Computed values

1. monoclinic AcF₆H₂ (C2/m): r2SCAN electrons per atom (filled shells, F 2p) 5.5, band centre from the valence band top (filled shells, F 2p) -1.42 eV
2. Ga8SbAs7 (F-43m), Tb on Ga's site, site 16e at 0.62 0.62 0.62, in the growth that favours it most: r2SCAN with HSE06 band edges formation energy with Fermi level at valence band top (charge 0) 2.07 eV
3. cubic thorium(IV) phosphide (I-43d): r2SCAN largest shear thickness coupling k2 1.3 %, largest clamped film e31f 0.56 C/m², largest harvesting figure 1.0 GPa
4. rhombohedral TiW₇ (R-3m), spin-orbit: if heavy: the Boltzmann equation for a metal (r2SCAN, scaled by Ziman's formula, with PBEsol's spin-orbit correction) phonon-limited resistivity at 77 K by Ziman's formula in r2SCAN, with any correction for spin-orbit coupling 0.82 μΩ cm
5. orthorhombic HfSc₃ (Imm2): r2SCAN colour CIELAB (L*) 79, colour CIELAB (a*) 0.00, colour CIELAB (b*) -3, colour CIELAB (C*) 3
6. tetragonal AlBa₂In₃Zn₄ (P-4m2): r2SCAN quadrupole coupling size (Al) 6.08 MHz, highest NQR line (Al) 1.82 MHz
7. ThO₂(110) deposited on ZnSiAs₂(110): r2SCAN+rVV10 with HSE06 band edges valence offset (film less substrate) -3.60 eV, conduction offset (film less substrate) 0.738 eV
8. rhombohedral CaLa₂Pt (R3m): r2SCAN interband ε2 (0.5 eV) 93, interband ε2 (0.75 eV) 41, interband ε2 (1 eV) 35, interband ε2 (1.25 eV) 26, interband ε2 (1.5 eV) 18, interband ε2 (2 eV) 11
9. glassy Si₃₃.₃₃O₆₆.₆₇, point defect Cl_O, avg. over sites: HSE06 (remark: this method missed its lab check; a learned potential made the glass; HSE06 spreads holes too much in silica) vertical level above valence band (charge -1 to 0) 2.10 eV, vertical level below conduction band (charge -1 to 0) 5.39 eV
10. Na3Sr2UTe6 (C2/m): r2SCAN+rVV10 mean electron effective mass 4.10 electron masses
11. orthorhombic Bi₂La₄S₉ (Pnma): r2SCAN and r2SCAN+rVV10 highest polar longitudinal frequency 327 cm-1
12. cubic Al₂CCoHf₃ (Fd-3m): r2SCAN bulk modulus 172 GPa
13. pyrochlore indium germanate, biaxial ε∥ = -1.5%, (111) plane: PET-OMAD-S (machine-learned potential) volume 10 Å³ per atom [experimental value: unstrained In2Ge2O7 (C2/m): volume = 12.73 Å³/atom (300 K, diffraction)]
14. trigonal CCrGaNb (P-3m1): r2SCAN field gradient Vzz (Nb) 2.27 ×10²¹ V/m², field gradient's asymmetry (Nb) 0.00, quadrupole coupling size (Nb) 17.6 MHz, highest NQR line (Nb) 2.93 MHz, field gradient Vzz (Cr) 1.00 ×10²¹ V/m², field gradient's asymmetry (Cr) 0.00
15. rhombohedral Ni₂PdPtTe₆ (R3): r2SCAN nearest neighbours (Ni–Te) 2.59 Å, nearest neighbours (Pt–Te) 2.69 Å, nearest neighbours (Pd–Te) 2.70 Å
16. cubic BZO (Pm-3m), with the lattice vectors of BaNpO₃: PBEsol shear modulus (Hill average) 69.30 GPa, Young's modulus (Hill average) 164.2 GPa, elastic constant C11 173.0 GPa, elastic constant C12 43.60 GPa, elastic constant C44 72.53 GPa [experimental value: unstrained BaZrO3 (Pm-3m): shear modulus = 97.2 GPa (polycrystal, 96% dense, 298 K), Young's modulus = 243 GPa]
17. triclinic CO₄Si (P1): HSE06 energy of mixing from SiO2 and CO2 in the P1 structure 31.52 meV/atom
18. orthorhombic BiInOTe (Cmme), at p = 1.5 GPa: MACE-MPA-0 (machine-learned potential) (remark: without LO-TO splitting) highest zone-center phonon frequency 373 cm⁻¹
19. SbAsTe3 (C2/m): r2SCAN+rVV10 mean on site force constant (Sb) 82 N/m, mean on site force constant (As) 77 N/m, mean on site force constant (Te) 73 N/m
20. kesterite Ag₂GeS₄Zn (I-4), point defect Ge_Zn: r2SCAN with HSE06 band edges (remark: further charges may be stable) zero phonon line (electron capture at charge +2) 1.12 eV, relaxation energy (electron capture at charge +2) 0.53 eV, mean phonon energy (electron capture at charge +2) 29 meV, lower bound on the Huang Rhys factor (electron capture at charge +2) 18.5, classical barrier to nonradiative capture (electron capture at charge +2) 0.16 eV, emission peak if radiative (electron capture at charge +2) 0.58 eV
21. triclinic Br₈Li₂NpSn (P-1): r2SCAN+rVV10 formation energy -1.4 eV per atom
22. hexagonal AlPb₃Zr₅ (P6₃/mcm): r2SCAN elastic constant (C11) 200 GPa, elastic constant (C12) 69.7 GPa, elastic constant (C13) 52.7 GPa, elastic constant (C33) 202 GPa, elastic constant (C44) 62.7 GPa
23. tetragonal magnesium indium sulfide (I-42m), for T = 300 K: r2SCAN+rVV10 lattice thermal conductivity 8.0 W/(m K), isotopically pure lattice thermal conductivity 8.0 W/(m K), lattice thermal conductivity in 100 nm grains 4.3 W/(m K), lattice thermal diffusivity 5.3 mm²/s, isochoric heat capacity 1.50 MJ/(m³ K), heat capacity weighted anharmonic linewidth percent of frequency 1.3
24. hexagonal N₂WZn (P6₃/mmc), (0001)-oriented surface: r2SCAN surface ionization energy 4.4 eV